We ran DFT-r2SCAN on NbPdSn (space group P63/mmc) and found that its cell volume per atom is 18 Å^3/atom. We ran DFT-r2SCAN on CuZrP2 (space group P4/nmm) (under an applied pressure of 1.5 GPa) and found that its cell volume per atom is 15 Å^3/atom. We ran PET-MAD-S 1.6 (machine-learned potential) on Pb5ZnSe6 (space group C2/m) and found that its cell volume per atom is 28 Å^3/atom. When MnZnO2 (space group P-4m2) is calculated with MS1, the cell volume per atom is 13 Å^3/atom. We ran DFT-PBEsol on TiIn2AlO6 (space group R3) (-1% isotropic strain within the (0001) plane) and found that its cell volume per atom is 11 Å^3/atom. When Sr2AuGa3Al4 (space group P-4m2) is calculated with DFT-r2SCAN, the cell volume per atom is 21 Å^3/atom. When kesterite Cu2ZnGeS4 (space group I-4) is calculated with DFT-r2SCAN, the cell volume per atom is 19 Å^3/atom. We ran HSE06+D3 on TlAu2GaS4 (space group I-4) and found that its cell volume per atom is 22 Å^3/atom. We ran DFT-r2SCAN on SrRh2Si2 (space group Fddd) and found that its cell volume per atom is 19 Å^3/atom. We ran PET-MAD-S 1.6 (machine-learned potential) on La2GaTe (space group Cmcm) and found that its cell volume per atom is 31 Å^3/atom. We ran HSE06+D3 on InGaSeS (space group R3m) and found that its cell volume per atom is 24 Å^3/atom. When MnNi4Pt4 (space group I4/mmm) is calculated with DFT-r2SCAN, the cell volume per atom is 13 Å^3/atom. We ran DFT-PBEsol on CsSc3Zr2N6 (space group P-3m1) and found that its cell volume per atom is 13 Å^3/atom. When TiMn2GeC (space group Cmcm) is calculated with DFT-r2SCAN, the cell volume per atom is 12 Å^3/atom. We ran AM05 on LaCu2BiO2Se2 (space group P4mm) (+1.5% isotropic strain within the (100) plane) and found that its cell volume per atom is 18 Å^3/atom. When CsAgLi2Sn2S4 (space group Cm) is calculated with DFT-HSE06, the cell volume per atom is 31 Å^3/atom. We ran PET-OMat-S (machine-learned potential) on Lu10CuAu (space group I4/mmm) and found that its cell volume per atom is 27 Å^3/atom. Measurements on CaAl2O4 (P21/c) find a volume of 12.76 Å³/atom (diffraction). When calcium monoaluminate (space group P21/m) is calculated with DFT-HSE06, the cell volume per atom is 10 Å^3/atom. When Ga2GeSe (space group I-42d) is calculated with HSEsol+SOC, the cell volume per atom is 23 Å^3/atom. We ran r2SCAN+rVV10 on C14H12ClIN2O4 (space group P-1) and found that its cell volume per atom is 11 Å^3/atom. We ran r2SCAN+U on La5W2O12 (space group C2/m) and found that its cell volume per atom is 15 Å^3/atom. When MgPtCu2 (space group P4/mmm) is calculated with DFT-HSE06, the cell volume per atom is 14 Å^3/atom. When YScTi2V2Ir4 (space group C222) is calculated with DFT-HSE06, the cell volume per atom is 18 Å^3/atom. When Ag4SSe (space group P4mm) is calculated with DFT-HSE06, the cell volume per atom is 26 Å^3/atom. When MgHg4SSe4 (space group R3m) is calculated with DFT-r2SCAN, the cell volume per atom is 28 Å^3/atom. We ran DFT-r2SCAN on Ag2Nb4O7(SeO3)4 (space group P-1) and found that its cell volume per atom is 14 Å^3/atom. We ran r2SCAN+rVV10 on Ca6SbAs3 (space group Cmc21) and found that its cell volume per atom is 30 Å^3/atom. When HfPd7P2 (space group I4/mmm) is calculated with DFT-r2SCAN, the cell volume per atom is 15 Å^3/atom. When CuIn5 (space group P4/mmm) (-1.5% isotropic strain within the (100) plane) is calculated with DFT-HSE06, the cell volume per atom is 23 Å^3/atom. When Mg4Pd3 (space group R-3) is calculated with DFT-r2SCAN, the cell volume per atom is 16 Å^3/atom. We ran PET-OMat-S (machine-learned potential) on WPt5Zn4 (space group P4/mmm) and found that its cell volume per atom is 15 Å^3/atom. In the lab, SrO (Fm-3m) shows a volume of 17.01 Å³/atom (diffraction). When rock salt strontium monoxide is calculated with AM05, the cell volume per atom is 17 Å^3/atom.